DFT results

VB2(10-11) contact on BeAl2O4(100)
functional: r²SCAN+rVV10 with HSE06 band edges
remark: this method failed a lab check: a barrier's change between two metals on one substrate
electron Schottky barrier: 4.72 eV
hole Schottky barrier: 3.69 eV

CdZn2Te3 in C2221, No. 20
functional: r2SCAN meta-GGA
remark: without LO-TO splitting
highest Γ-point phonon frequency: 183 cm^-1

Zn2SnGeN4 in I-4, No. 82, negative charge carriers (e⁻)
functional: r²SCAN+SOC
thermoelectric power at 900 K and a carrier density of 1e+18 cm⁻³: -384 μV/K
thermoelectric power at 900 K and a carrier density of 1e+19 cm⁻³: -199 μV/K
thermoelectric power at 900 K and a carrier density of 1e+20 cm⁻³: -72 μV/K

Sn2Ge7Si7 in Pm, No. 6
functional: GFN1-xTB (tight binding)
calculated occupied-unoccupied gap: 0.000 eV

Ni2IrZn4 in I4/mmm, No. 139, 193Ir Mössbauer effect
functional: r2SCAN meta-GGA
δIS (Ir, rel. to Ir metal): -0.21 mm/s

CaAg2CrF8 in P2/m
functional: r²SCAN+U
4d-projected electron count per Ag site in the occupied bands: 9.6
normalized first moment of the occupied Ag 4d projected density of states about the VBM: -1.84 eV
3d-projected electron count per Cr site in the occupied bands: 3.8
normalized first moment of the occupied Cr 3d projected density of states about the VBM: -2.50 eV
2p-projected electron count per F site in the occupied bands: 5.7
normalized first moment of the occupied F 2p projected density of states about the VBM: -4.05 eV

Ta(110)/GaSb(110)
functional: r²SCAN+rVV10
closest atomic contact across the interface: 2.64 Å
interfacial dipole: 0.69 eV

W2Al in I4/mmm, No. 139
functional: r2SCAN meta-GGA
formation energy: 0.01 eV per atom

CH5NO2 in Pc, No. 7, at 3 GPa
functional: r²SCAN+D3(BJ)
remark: without LO-TO splitting
highest Γ-point phonon frequency: 3303 cm^-1

LaIrGeSi in Cmcm, No. 63
functional: r2SCAN meta-GGA
plasma energy: 4.59 eV
vF,rms: 6.03 ×10⁵ m/s
product of resistivity and mean free path: 14.8 ×10⁻¹⁶ Ω m²
minimum plasma frequency: 2.71 eV
ωp,max: 5.49 eV
ρ × λ (best axis): 10.4 ×10⁻¹⁶ Ω m²

In3Ga9Al2 in Immm, No. 71
functional: r2SCAN meta-GGA
electric field gradient Vzz at Al: 0.97 ×10²¹ V/m²
EFG asymmetry parameter η at the Al site: 0.16
Al quadrupolar coupling magnitude: 3.42 MHz
highest-frequency Al NQR line: 1.02 MHz

Ta2NbGe in Cmcm
functional: r2SCAN meta-GGA
5d-projected electron count per Ta site in the occupied bands: 4.0
barycentre of the filled part of the Ta 5d band referenced to the Fermi energy: -2.09 eV
4d-projected electron count per Nb site in the occupied bands: 4.3
barycentre of the filled part of the Nb 4d band referenced to the Fermi energy: -2.00 eV
4s-projected electron count per Ge site in the occupied bands: 1.2
barycentre of the filled part of the Ge 4s band referenced to the Fermi energy: -9.77 eV

Ba4GeSiS8 in Pmc21, No. 26
functional: r²SCAN+rVV10 and r²SCAN
position of the strongest infrared absorption band: 532 cm^-1
absolute infrared intensity of the most intense band: 639 km/mol
combined IR intensity of all vibrational modes: 5167 km/mol
max. polar LO freq.: 554 cm^-1

CuAu-I-type MnPd, at T = 300 K
functional: r2SCAN meta-GGA
remark: metallic, and in good metals electrons carry most of the heat; the lattice part leaves out scattering by electrons, so may be too high
PBEsol Wiedemann-Franz electronic thermal conductivity κel at room temperature: 61 W/mK
lattice thermal conductivity along the a axis within a single 100 nm grain: 11 W/mK
intragrain lattice thermal conductivity along b for a grain size of 100 nm: 11 W/mK
single-grain lattice thermal conductivity κl (c axis, 100 nm grain): 8.3 W/mK

Sc3MoN4 in P2/c, No. 13
functional: HSE06 hybrid DFT
calculated smallest direct gap: 1.45 eV

CsMg4Mn6O15 in Im-3m
functional: r²SCAN+U
unscreened Drude plasma frequency ħω_p: 2.36 eV
position of the lowest plasmon resonance: 1.32 eV
optical transparency window width ΔE above the plasmon: 0.00 eV
solar absorptance of an opaque sample: 76 %
visible light transmittance of a 10 nm film: 89 %
average interband dielectric loss factor ε″ over the 800–2500 nm band: 4.0

chalcopyrite ZnSiAs2
functional: r²SCAN+SOC
thermopower S (undoped, a direction, 900 K): -155 μV/K
Sc (undoped, 900 K): -82 μV/K

Ba8Ag2Al in Cm, No. 8
functional: r2SCAN meta-GGA
magnetic moment: 0.05 Bohr magnetons per atom

ZnAlBS4 in I-4, No. 82
functional: r2SCAN meta-GGA
electron density-of-states effective mass: 0.52 m_e
conduction-band effective DOS at room temperature: 9.4e+18 cm⁻³
energy separation to the next conduction band: 0.30 eV
effective hole mass: 1.5 m_e
hole density-of-states effective mass: 3.8 m_e
NV (300 K): 1.9e+20 cm⁻³

rhombohedral LaAlO3 in R-3c, No. 167, (0001) biaxial strain, ε = -3%
functional: HISS
calculated bandgap energy: 5.66 eV
observed: unstrained LaAlO3 (R-3c): band gap 5.6 eV (single crystal, optical measurement)

TiFeB2 in Amm2, No. 38
functional: SCAN
DOS near EF (about ±0.2 eV): 0.247 states/eV per atom
Fermi velocity averaged over the Fermi surface: 3.232 10⁵ m/s
DOS spin polarization near EF: 31.00 %
maximum atom-resolved spin moment: 2.118 μ_B

Pt5AgSi in P4/mmm, No. 123
functional: r2SCAN meta-GGA
V/N: 15.6 Å^3/atom

MgTi2O2(PO4)2(10-1) surface in P21/c, No. 14, outermost layer O, subsurface O, O, half a plane of P, O, O and Ti, from the bulk band edges
functional: r2SCAN meta-GGA
surface electron affinity (EA): 5.91 eV

KCl(100)/As2O5(100)
functional: r²SCAN+rVV10
work of separation per unit area: 0.362 J/m2
closest atomic contact across the interface: 1.71 Å
interfacial dipole: -1.30 eV